First-principles data

When a (10-10)-oriented surface of lanthanum oxyselenide (La2O2Se) (P-3m1) (outermost layer a half-occupied layer of Se, subsurface LaO, from the bulk band edges) is calculated with DFT-HSE06, the surface ionization potential (IP) is 5.86 eV.

When the (010) surface of NbVO5 (P21/m) (5.5 Å film) is calculated with DFT-r2SCAN, the surface ionization potential (IP) is 7.49 eV.

We ran r²SCAN+rVV10 on a (0 0 1)-oriented surface of germania (GeO2) (Pnma) (12.2 Å slab) and found that its surface ionization potential (IP) is 7.52 eV.

We ran r²SCAN+rVV10 on the (11-20) surface of Ta2RuNiSi2 (R3m) (4.1 Å film) and found that its surface ionization potential (IP) is 4.40 eV.

When the chalcopyrite copper gallium diselenide (1 0 1) surface (outermost layer Se, subsurface Ga, Se and Ga, from the bulk band edges) is calculated with DFT-HSE06, the surface ionization potential (IP) is 5.64 eV.

When the (10-1) surface of C8H12Li2N2O13 (P21/m) (ending in LiO2 over H6O2, from the bulk band edges) is calculated with DFT-HSE06, the surface ionization potential (IP) is 8.15 eV.

We ran DFT-r2SCAN on the (111) surface of ceria (CeO2) (Fm-3m) (6.2 Å film) and found that its surface ionization potential (IP) is 6.48 eV. When CeO2 (Fm-3m) is measured, the surface ionisation energy is 7.7 eV (film, (111) face, photoelectron spectroscopy).

When the Ba2P7Br (0 1 0) surface (P21/m) (outermost layer a half-occupied layer of P, subsurface P, Ba2P3Br, P, 2 P and P, from the bulk band edges) is calculated with r²SCAN+rVV10, the surface ionization potential (IP) is 4.91 eV.

We ran DFT-r2SCAN on the NiSi64 (1 0 0) surface (P-43m) (outermost layer 8 Si, subsurface 8 Si, 8 Si, 8 Si, 8 Si, 8 Si and 8 Si, from the bulk band edges) and found that its surface ionization potential (IP) is 5.17 eV.

We ran TASK on a sheet of NiO2 (two layers, turned 180°, O over Ni) and found that its ionization potential (IP) is 8.51 eV.

We ran DFT-r2SCAN on the X1-lanthanum oxyorthosilicate (1 0 -1) surface and found that its surface ionization potential (IP) is 6.00 eV.

We ran DFT-r2SCAN on the Ba2PdO3 (1 1 0) surface (Immm) (outermost layer O, subsurface Ba2PdO2, from the bulk band edges) and found that its surface ionization potential (IP) is 4.44 eV.

We ran rMS-RPBEl on selenium replacing oxygen (SeO) in a sheet of Ge2O3 (1 of 18 replaced) (remark: doubtful) and found that its ionization potential (IP) is 5.72 eV.

When the RbKZn2P2 (11-20) surface (P-3m1) (4.0 Å slab) is calculated with r²SCAN+rVV10, the surface ionization potential (IP) is 3.21 eV.

We ran DFT-HSE06 on the AuGeP (1 1 0) surface (C2) (outermost layer Ge, subsurface Au, from the bulk band edges) and found that its surface ionization potential (IP) is 4.63 eV.

When the MgHg2S3 (1 0 0) surface (Imm2) (outermost layer MgHg2S3, subsurface MgHg2S3, from the bulk band edges) is calculated with DFT-HSE06, the surface ionization potential (IP) is 6.35 eV.

We ran DFT-HSE06 on the cotunnite-type calcium hydride (0 0 1) surface (Pnma) (outermost layer H, subsurface Ca, from the bulk band edges) and found that its surface ionization potential (IP) is 5.17 eV.

We ran DFT-HSE06 on the (40-1) surface of InSbS (C2/m) (ending in Sb over In, from the bulk band edges) and found that its surface ionization potential (IP) is 5.35 eV.

We ran DFT-HSE06 on the K2YO6I (1 1 0) surface (Fm-3m) (5.8 Å slab) and found that its surface ionization potential (IP) is 6.64 eV.

When the (0001) surface of Ba3(AsO4)2 (R-3m) is calculated with DFT-r2SCAN, the surface ionization potential (IP) is 4.88 eV.

We ran DFT-HSE06 on the clinopyroxene CaZnGe2O6 (1 1 -1) surface (C2/c) (outermost layer Ge, subsurface O, from the bulk band edges) and found that its surface ionization potential (IP) is 8.01 eV.

We ran r²SCAN+rVV10 on the (110) surface of Tb3AlS6 (Cmc21) (remark: 4f levels left out) and found that its surface ionization potential (IP) is 5.16 eV.

We ran DFT-r2SCAN on the Cu4Mo5O17 (1 -1 0) surface (P-1) (outermost layer O, subsurface Cu, O and 2 O, from the bulk band edges) and found that its surface ionization potential (IP) is 6.05 eV.

When the (10-11) surface of BaAgP (P63/mmc) (ending in half a plane of Ba over Ag, from the bulk band edges) is calculated with DFT-HSE06, the surface ionization potential (IP) is 2.33 eV.